{"formula": "Gd2S3-type Sc2O3", "sg": "Pnma", "case": "no spin", "xc": "DFT-r2SCAN", "volume [Å3/atom]": 10.3, "observed": "Sc2O3 (Ia-3): volume 11.96 Å³/atom (diffraction)"}